Crystal  Space group  Case  Functional  Atomic volume [Å3/atom]  measured
Sc3Co2Ag  P4/mmm, no. 123  -  DFT (r2SCAN)  17.1  -
Ru3Ag2Cu2  I4mm, no. 107  -  DFT (PBEsol)  13.8  -
L12 LaSn3  -  -  DFT (LDA)  25.8  volume = 27.17 Å³/atom (diffraction)
Li3PS4  P-43m, no. 215  -  DFT (r2SCAN)  26.5  -
PdNi6Ge4  P3m1  -  DFT (r2SCAN)  12.9  -
pyrite-type MgO2  -  (001) in-plane biaxial strain of -1%  DFT (r2SCAN)  9.2  -
CaCoNp2N4  Cmcm  -  DFT (r2SCAN)  14.1  -
YAt3  Cmcm, no. 63  -  PET-MAD-S 1.6+D3(BJ) (machine-learned potential)  39.0  -
Sr2ZnHfSe5  Cmc21  -  r2SCAN+rVV10  25.4  -
Cs2Ca3Br8  C2/m, no. 12  -  r2SCAN+rVV10  40.1  -
Y2Sc3S6  C2/m  -  DFT (r2SCAN)  20.7  -
LuSc3(BO3)4  P-1  -  DFT (r2SCAN)  10.3  -
CsK2(CO3)2  C2/m, no. 12  -  DFT (r2SCAN)  18.4  -
NiAlGe  F-43m, no. 216  -  MS-PBEl  14.6  -
Cu2ZnSiTe2S2  Fmm2, no. 42  -  DFT (r2SCAN)  22.0  -
ScBeB  P63/mmc  -  DFT (PBEsol)  11.3  -